First-principles data

cubic AsRhTe [P213], at a temperature of 300 K by DFT (r2SCAN) → cubic anharmonicity of the forces at classical thermal amplitudes as a percentage of the harmonic term 12, 100 × τ_4ph⁻¹/τ_total⁻¹ for heat-carrying modes 5, percentage of lattice thermal conductivity from wave-like tunnelling 1
Ta(110) deposited on AgGaSe2(101) by r²SCAN+rVV10 with HSE06 band edges (remark: this method failed a lab check: a barrier's change between two metals on one substrate) → Schottky barrier Φn 0.462 eV, Schottky barrier Φp 0.926 eV
ML α-In2Se3 (octahedral In down)/Pd(110) by r²SCAN+rVV10 with HSE06 band edges (remark: this method failed a lab check: a barrier's change between two contacts, against spectra) → Schottky barrier Φn -0.210 eV, Schottky barrier Φp 1.75 eV
amorphous La0.43Al0.23Hf0.2Nb0.14O1.74 by r²SCAN+rVV10 (remark: a learned potential made the glass) → dens. 6.115 g cm⁻³, Young's modulus 95.898 GPa, average coordination number of the cations 6.138, avg. bond length 2.235 Å, energy of formation -3.530 eV per atom
tetragonal Ba3In2O5Se [P4/mmm] by r²SCAN + spin-orbit coupling (remark: The undoped crystal's own electrons and holes change the coefficient by 10 μV/K or more up to 10¹⁹ per cm³ at 900 K, and the second set's often at heavier doping and lower temperature too. Those values hang on the gap, and on giving electrons and holes the same relaxation time. r2SCAN usually makes a gap too narrow. HSE06 gives these bands a gap of 1.31 eV) → S_undoped(600 K) -511 μV K⁻¹, S_undoped(900 K) -362 μV K⁻¹
orthorhombic AuInSb2 [Pmm2] by DFT-PBEsol → softest optical mode frequency at q = 0 (negative if unstable) -62.23 cm⁻¹
hexagonal TaZr5 [P-62m] by HISS → softest optical mode frequency at q = 0 (negative if unstable) 100.1 cm⁻¹
Na3HoI6 [C2] by hybrid DFT (HSE06) (remark: 4f levels left out) → computed direct gap Eg^dir 4.41 eV, computed SOC-corrected band gap 3.99 eV, computed SOC-corrected minimum direct gap 4.23 eV
HfZrO4 [P-1], interstitial Hf by DD-RSH-CAM (remark: further charges may be stable) → (+1/0) charge transition level above the VBM 5.41 eV, donor ionization energy (+1/0) 1.10 eV
cubic Co4MgTa [F-43m] by DFT (r2SCAN) → magnitude of the Ta spin magnetic moment with spin-orbit coupling 0.40 μ_B, magnitude of the Co spin magnetic moment with spin-orbit coupling 1.52 μ_B, net spin moment with SOC 5.04 μB per formula unit
tetragonal AgHf2Zn2 [P4/mbm] by DFT (r2SCAN) → compression modulus 126 GPa
tetragonal Hf4InRu5 [P4/mmm] by MACE-MPA-0 (machine-learned potential) → compression modulus 187 GPa
monoclinic In2Pd3Sb2 [P21/c] by DFT (r2SCAN) → average Bader charge of Pd -0.61 e, average Bader charge of In 0.65 e, average Bader charge of Sb 0.26 e
2H-CuAlO2 [P63/mmc] by DFT (r2SCAN) → compression modulus 188 GPa; vs experimental value: CuAlO2 (R-3m): bulk modulus = 200 GPa (high-pressure X-ray diffraction)
hexagonal Al3C3Dy [P63/mmc] by DFT (r2SCAN) → modulus of rigidity (G) 148 GPa, Young's modulus 344 GPa
Sc4Co5Al [P4/mmm] by DFT (r2SCAN) → bulk resistivity times mean free path along the axis where the product is largest 155 ×10⁻¹⁶ Ω m²
tetragonal Cu2LuSi2 [I4/mmm] by DFT (r2SCAN) → modulus of the copper nuclear quadrupole coupling e²Qq/h 6.24 MHz, position of the highest-frequency peak in the copper NQR spectrum 3.12 MHz, Vzz at the Si nucleus 0.77 ×10²¹ V/m², Si-site field-gradient asymmetry parameter 0.00
hexagonal RuSn2Y6 [P-62m] by DFT (r2SCAN) → electron occupation of the 5p subshell per tin atom 3.3, occupied Sn 5p band center relative to the Fermi level -2.01 eV
monoclinic Br6CaHg2 [C2/c] by r²SCAN+rVV10 → mean atomic volume 32.3 Å3/atom
columbite iron(II) niobate by r²SCAN+U → electron DOS mass mde 6.6 m_e, Nc at room temperature 4.3e+20 cm^-3, CB1–CB2 separation within the CBM spin channel 0.00 eV, valence-band hole effective mass 21 m_e, valence-band density-of-states effective mass 15 m_e, VB effective density of states at room temperature 1.4e+21 cm^-3
monoclinic MgSe3Zn2 [Cc], Li_Zn center, Wyckoff 4a (0.0, 0.25, 0.5), at the chemical potential limit that most favors the defect by r²SCAN with HSE06 band edges (remark: further charges may be stable) → formation energy (charge 0, Fermi level at VBM) 1.04 eV, formation energy (charge -1, Fermi level at VBM) 1.47 eV
scheelite strontium tungstate by DFT-PBEsol (remark: without LO-TO splitting) → maximum zone-center phonon frequency (no LO-TO splitting) 915 cm⁻¹; vs experimental value: highest zone-centre phonon = 921 cm⁻¹ (room-temperature Raman scattering)
monoclinic O12P2SSn2 [Cc] by DFT (r2SCAN) → b-axis electron effective mass 0.50 m_e, electron effective mass at 8° from the c axis 0.55 m_e, electron effective mass at 8° from the normal to the bc plane 0.66 m_e
monoclinic Cl4NaPd [P21/c] by r²SCAN+rVV10 → hole eff. mass (b direction) 10 m_e, mh at 7° to [001] 16 m_e
amorphous Al0.65Ge0.22P0.08Si0.05O1.72 by r²SCAN+rVV10 (remark: a learned potential made the glass) → dens. 3.386 g cm⁻³, Young's modulus 118.825 GPa, average coordination number of the cations 4.532, avg. bond length 1.782 Å, energy of formation -2.761 eV per atom
orthorhombic Ge3NiY [Cmmm] by DFT (r2SCAN) → (1/ρ)(dρ/dT) at room temperature 0.35 % per K, volume resistivity at 77 K 5.1 micro-ohm cm, resistivity of a 8 nm nanowire along the most favorable of the three axes at room temperature 35 micro-ohm cm, current-weighted average electron MFP ⟨ℓ⟩ at room temperature 8.2 nm, Drude relaxation time at room temperature 10 fs, κel at room temperature from the Wiedemann–Franz relation 26 W/m-K
K3Ac2BiS6 [C2/m] by r²SCAN+rVV10 → effective hole mass parallel to a 2.7 m_e, hole eff. mass (b direction) 2.9 m_e
triclinic C12H17N3O3 [P-1] by r²SCAN+rVV10 → heat of formation -0.20 eV per atom
trigonal AlIrTh [P31m], Ru_Ir center (next to 3 Al and 6 Th), on 1 of 9 sublattice sites by r²SCAN+rVV10 → electronic DOS in a window of about ±0.4 eV centered on the Fermi energy 0.586 states/eV per atom
AlB2-type zirconium diboride [P6/mmm] by DFT (r2SCAN) → mean atomic volume 10.3 Å3/atom; vs experimental value: volume = 10.18 Å³/atom (diffraction)
Ag4CuCl5 [R3m], +2.4% biaxial strain in the (0001) plane by DFT (r2SCAN) → electron effective mass 0.30 m_e
monoclinic Bi2IrO8Pd [P2/m] by DFT (r2SCAN) → max. atomic-sphere spin moment ms 0.60 μ_B